| compound | space group | case | method | mean atomic volume [Å3/atom] | experiment |
|---|---|---|---|---|---|
| Pt | R$\bar{3}$m, no. 166 | biaxially strained by +1% in the (0001) plane | PET-MAD-S 1.6 (machine-learned potential) | 16 | unstrained Pt (Fm-3m): volume = 15.08 Å³/atom (diffraction) |
| AgHS | Aem2, no. 39 | - | r²SCAN+D3(BJ) | 18 | - |
| BaCaReN$_{3}$ (barium calcium rhenium nitride) | P6$_{3}$/mmc, no. 194 | - | r2SCAN meta-GGA | 19 | - |
| cotunnite-type CaH$_{2}$ | Pnma, no. 62 | - | r2SCAN meta-GGA | 12 | volume = 12.25 Å³/atom (150 K, diffraction) |
| Sr$_{5}$Ti$_{5}$O$_{13}$ (strontium titanium oxide) | P$\bar{1}$, no. 2 | - | r²SCAN+U | 13 | - |
| KEuHgSe3 | Cmcm | - | r²SCAN+rVV10 | 29 | - |
| intermetallic La$_{2}$Ir$_{2}$Ni | Immm, no. 71 | biaxially strained by +4.5% in the (001) plane | r²SCAN+rVV10 | 22 | - |
| La$_{8}$Ge$_{5}$As | I$\bar{4}$, no. 82 | - | r2SCAN meta-GGA | 29 | - |
| triclinic CaGe$_{2}$O$_{5}$ | - | biaxially strained by -2.25% in the (001) plane | GGA-PBEsol | 11 | unstrained CaGe2O5 (P-1): volume = 11.35 Å³/atom (diffraction) |
| CaNb6Sn6 | P6/mmm | - | r2SCAN meta-GGA | 22 | - |
| Ba$_{2}$SiO$_{4}$ | I4/mmm, no. 139 | - | CHGNet 0.3.0 (machine-learned potential) | 15 | Ba2SiO4 (Pnma): volume = 15.84 Å³/atom (diffraction) |
| KClF | I4/mmm, no. 139 | - | HSE03 | 23 | - |
| intermetallic ZrRh$_{2}$Li | P4/mmm, no. 123 | - | HSE12 | 15 | - |
| Nb$_{2}$Cs$_{3}$AsSe$_{11}$ | Cc, no. 9 | - | PBE0 | 34 | volume = 31.08 Å³/atom (diffraction) |
| intermetallic AgNi$_{2}$Pd$_{2}$Sn | Imm2, no. 44 | - | GAM | 16 | - |
| SrMgSb (strontium magnesium antimonide) | I4/mmm, no. 139 | - | r2SCAN meta-GGA | 30 | - |